Computed values

crystal  symmetry  case  observed  theory  remark  calculated band gap [eV]
triclinic CsTlGeO<sub>2</sub>Se  #2  -  -  r2SCAN+rVV10  -  2.4
TlFeTiS3  P-1  -  -  HSE  -  1.1
triclinic C<sub>12</sub>H<sub>28</sub>Cs<sub>2</sub>MgN<sub>12</sub>O<sub>22</sub>  #2  -  -  r2SCAN+rVV10  -  5.0
orthorhombic ScRhPtPd  #47  -  -  HSE  -  0.0
rhombohedral LaY<sub>2</sub>Ag<sub>2</sub>Al<sub>7</sub>  #166  -  -  r²SCAN  -  0.0
tetragonal CsRbSe  #129  -  -  HSE  -  2.7
monoclinic zirconium tungstate  #15  -  ZrW2O8 (P213): band gap 4.0 eV  HSE  -  4.6
Sr2MnPt3Sb4  P-4m2  -  -  r²SCAN  -  0.0
hexagonal Rh<sub>3</sub>Zn  #194  at the lattice parameters of Cu<sub>3</sub>Zn  -  r²SCAN  -  0.0
C4HN5  P21/c  -  -  r2SCAN+D3(BJ)  -  4.2
monoclinic CoCu<sub>6</sub>Al<sub>7</sub>  #10  -  -  HSE  -  0.0
Pt4NiCuGa2  P4/mmm  -  -  HSE  -  0.0
Pd5Au  C2/m  -  -  HSE  -  0.0
monoclinic In<sub>3</sub>SnS<sub>6</sub>  #11  -  -  r2SCAN+rVV10  -  0.0
Cs2Mg3H8  C2/m  -  -  HSE  -  3.8
monoclinic Rb<sub>3</sub>Nd<sub>2</sub>TmTe<sub>6</sub>  #12  -  -  HSE  4f levels left out  1.9
monoclinic Sc<sub>3</sub>SiSe<sub>2</sub>  #15  -  -  r²SCAN  -  0.0
InSnGeN3  Pna21  no spin  -  r2SCAN+rVV10  -  2.0
monoclinic AsTeS<sub>3</sub>  #11  -  -  LDA  -  0.0
trigonal Sr<sub>2</sub>YO<sub>3</sub>  #164  P3m1-ordered, unlike-pair fraction 33%  -  SCAN+rVV10  -  0.0
δ-molybdenum mononitride  #186  -  band gap 0 eV (a metal, no gap)  HSE  -  0.0
LiPbWF8  I-4  -  -  r2SCAN+U  -  3.0
trigonal ordered Ge<sub>0.5</sub>Si<sub>0.5</sub>  #164  -  Ge0.5Si0.5 (alloy, amorphous): optical gap 1.45 eV (film, hydrogenated a-Si,Ge:H, about 50 at.% Ge, glow discharge, Tauc plot)  HSE  -  0.8
Na2PtTe2  Cmc21  -  -  r2SCAN+rVV10  -  0.9